First-principles data

Q: What does r2SCAN+rVV10 give for CsCl-type HfCo?
A: The heat of formation is -0.42 eV/atom.
Experimentally, HfCo (Pm-3m) has a formation enthalpy of -85.7 kJ/mol (by direct synthesis calorimetry).

Task: estimate the r2SCAN+rVV10 result for CaAl2Si2-type BaCd2As2 in P-3m1, no. 164.
Answer: heat of formation -0.80 eV/atom

Task: estimate the DFT (r2SCAN) result for La4Ni2Zn2BC in I4/mmm, no. 139.
Answer: heat of formation -0.26 eV/atom

Q: What does DFT-PBEsol give for BaAg2SiS4 in I-42m, no. 121?
A: The heat of formation is -0.94 eV/atom.

Task: estimate the DFT (r2SCAN) result for Ba2Pd3CuGa4 in P-4m2, no. 115.
Answer: heat of formation -0.58 eV/atom

Task: estimate the DFT (r2SCAN) result for NbCo4Pt in F-43m.
Answer: heat of formation -0.21 eV/atom

Task: estimate the r2SCAN+rVV10 result for CsLiPtCl6 in P312, no. 149.
Answer: heat of formation -1.40 eV/atom

Q: What does DFT (r2SCAN) give for AgSbO3 in F-43m, no. 216?
A: The heat of formation is -1.15 eV/atom.

Task: estimate the r2SCAN+rVV10 result for IrNb3S8 in C2/c, no. 15.
Answer: heat of formation -1.01 eV/atom

Task: estimate the r2SCAN+rVV10 result for Ba4Fe3Se10 in P2_1/c, no. 14.
Answer: heat of formation -1.34 eV/atom

Task: estimate the DFT (r2SCAN) result for CuNi5Al2 in I4/mmm, no. 139.
Answer: heat of formation -0.40 eV/atom

Q: What does DFT (LDA) give for Ba6S5Te in C2/m, no. 12 (remark: doubtful: it includes the strain energy of another functional's geometry)?
A: The heat of formation is -2.11 eV/atom.

Task: estimate the DFT (r2SCAN) result for NaEuP4O12 in P2_1/c, no. 14.
Answer: heat of formation -2.55 eV/atom

Task: estimate the TM result for WTi3C4 in Amm2, no. 38.
Answer: heat of formation -0.06 eV/atom

Task: estimate the DFT-PBEsol result for BaPt2Cd in R-3m, no. 166.
Answer: heat of formation -0.52 eV/atom

Task: estimate the DFT (r2SCAN) result for Ta2Ir2Al in P4/mbm.
Answer: heat of formation -0.53 eV/atom

Task: estimate the PET-OMat-S (machine-learned potential) result for Ba2AuSb in P4/mmm, no. 123.
Answer: heat of formation -0.85 eV/atom

Q: What does DFT (r2SCAN) give for Ca3SnTe4 in Pm-3m, no. 221?
A: The heat of formation is -1.50 eV/atom.

Task: estimate the DFT (r2SCAN) result for MgPdGa in P-6m2, no. 187.
Answer: heat of formation -0.56 eV/atom

Q: What does PET-MAD-S 1.6 (machine-learned potential) give for La2SbTe in Fd-3m, no. 227?
A: The heat of formation is -1.74 eV/atom.

Q: What does mBEEF give for La2Pd5Pt3Al6 in Pm, no. 6 (remark: doubtful: it includes the strain energy of another functional's geometry)?
A: The heat of formation is -1.09 eV/atom.

Q: What does DFT (r2SCAN) give for KNa2ZrF8 in P2/m, no. 10?
A: The heat of formation is -3.21 eV/atom.

Q: What does DFT (LDA) give for CaAgSb in P6_3mc, no. 186?
A: The heat of formation is -0.77 eV/atom.

Q: What does DFT (r2SCAN) give for Sr2FeMoSe6 in Fm-3m, no. 225 (remark: doubtful)?
A: The heat of formation is -0.89 eV/atom.